Selenium
First ionization energy: 941 kJ/mol

Actinium
First ionization energy: 519 kJ/mol

Lutetium
First ionization energy: 524 kJ/mol

Vanadium
First ionization energy: 651 kJ/mol

Thulium
First ionization energy: 597 kJ/mol

Krypton
First ionization energy: 1351 kJ/mol

Copper
First ionization energy: 745 kJ/mol

Xenon
First ionization energy: 1170 kJ/mol

Beryllium
First ionization energy: 900 kJ/mol

Antimony
First ionization energy: 831 kJ/mol